Simulation summary

r²SCAN gives TbPdIn (P6̄2m, no. 189) a cell volume per atom of 21.8 A^3/atom.

As measured, Li (Im-3m) has a volume of 21.05 Å³/atom (20 K, diffraction). GGA-PBEsol gives bcc lithium a cell volume per atom of 20.3 A^3/atom.

r²SCAN predicts that YCo₄B₄ (P4₂/n, no. 86) has a cell volume per atom of 10.0 A^3/atom.

When ScPd3 (Pm-3m) is measured, the volume is 15.50 Å³/atom (diffraction). GGA-PBEsol gives AuCu3-type ScPd₃ a cell volume per atom of 15.3 A^3/atom.

r²SCAN predicts that NaCaYCdF₈ (I4̄m2, no. 119) has a cell volume per atom of 13.2 A^3/atom.

WC predicts that niobium iron antimonide (F4̄3m, no. 216) has a cell volume per atom of 17.1 A^3/atom.

r²SCAN predicts that Nb₂RuH₂ (I4/mmm, no. 139) has a cell volume per atom of 10.6 A^3/atom.

When Li2MgPb (Fm-3m) is measured, the volume is 19.49 Å³/atom (diffraction). PET-OMAD-S (machine-learned potential) gives Li₂MgPb (Fm3̄m, no. 225) a cell volume per atom of 19.1 A^3/atom.

GGA-PBE gives TmPd₅In₄ (R3̄m, no. 166) a cell volume per atom of 18.5 A^3/atom.

GGA-PBE predicts that BeH₂F₂ (P4₃2₁2, no. 96) has a cell volume per atom of 9.6 A^3/atom.

GGA-PBE gives YFe₃Rh₂ (P6/mmm, no. 191) a cell volume per atom of 15.7 A^3/atom.

r²SCAN predicts that LiAc₂TaO₆ (P2₁/m, no. 11) has a cell volume per atom of 14.1 A^3/atom.

GGA-PBE gives Y₂PuRu (P4/mmm, no. 123) a cell volume per atom of 25.7 A^3/atom.

In experiments on HfB2 (P6/mmm) at ambient pressure, the volume is 9.90 Å³/atom (diffraction). r²SCAN gives AlB2-type hafnium diboride (P6/mmm, no. 191) (pressure: 10 GPa) a cell volume per atom of 9.5 A^3/atom.

GGA-PBEsol gives La₆CuZn (P4/mmm, no. 123) a cell volume per atom of 28.8 A^3/atom.

r²SCAN predicts that antimony oxybromide (P2₁/m, no. 11) has a cell volume per atom of 26.3 A^3/atom.

GGA-PBE predicts that Re₂B₂P (P6₃/mmc, no. 194) has a cell volume per atom of 11.1 A^3/atom.

r2SCAN+rVV10 gives PbFe₂Se₄ (I4/m, no. 87) a cell volume per atom of 24.6 A^3/atom.

In experiments on CaCr2O4 (Pmmn), the volume is 11.79 Å³/atom (diffraction). r²SCAN predicts that calcium chromite (P2₁/m, no. 11) has a cell volume per atom of 11.6 A^3/atom.

GGA-PBEsol predicts that SrCaO2 (P4/mmm) has a cell volume per atom of 15.4 A^3/atom.

As measured, CsCrCl3 (P63mc) has a volume of 28.38 Å³/atom (diffraction). r2SCAN+U predicts that cesium chromium trichloride (Cmcm, no. 63) has a cell volume per atom of 28.7 A^3/atom.

r2SCAN+rVV10 predicts that NaBI₄ (Cmcm, no. 63) has a cell volume per atom of 36.1 A^3/atom.

r2SCAN+rVV10 gives Hf2Br3Cl3 (Amm2) a cell volume per atom of 28.1 A^3/atom.

Experimentally, Rh (Fm-3m) has a volume of 13.75 Å³/atom (diffraction). rev-vdW-DF2 predicts that rhodium has a cell volume per atom of 14.0 A^3/atom.

PET-OMAD-S (machine-learned potential) predicts that GaAlN₂ (P4/mmm, no. 123) has a cell volume per atom of 8.9 A^3/atom.

Experimentally, RuS2 (Pa-3) has a volume of 14.72 Å³/atom (diffraction). GGA-PBE gives pyrite-type ruthenium disulfide (Pa3̄, no. 205) a cell volume per atom of 15.0 A^3/atom.

PET-MAD-S 1.6 (machine-learned potential) gives TaTiGe₂Si₂ (F222, no. 22) a cell volume per atom of 15.0 A^3/atom.

GGA-PBE gives LiCo₂SnO₆ (C2/m, no. 12) a cell volume per atom of 11.9 A^3/atom.

r²SCAN predicts that Lu₂CoGa₈ (P4/mmm, no. 123) has a cell volume per atom of 16.9 A^3/atom.

Experiment gives CdTe (F-43m) a volume of 34.01 Å³/atom (diffraction). Stillinger-Weber (force field) predicts that wurtzite cadmium telluride (P6₃mc, no. 186) has a cell volume per atom of 34.4 A^3/atom.

When unstrained ZnAl2O4 (Fd-3m) is measured, the volume is 9.44 Å³/atom (diffraction). PBEsol+D3 gives ZnAl2O4 spinel (Fd-3m) (+2.4% uniaxial strain along [001]) a cell volume per atom of 9.5 A^3/atom.

Experiment gives InP (F-43m) a volume of 25.27 Å³/atom (diffraction). AM05 predicts that wurtzite indium phosphide (P6₃mc, no. 186) has a cell volume per atom of 25.3 A^3/atom.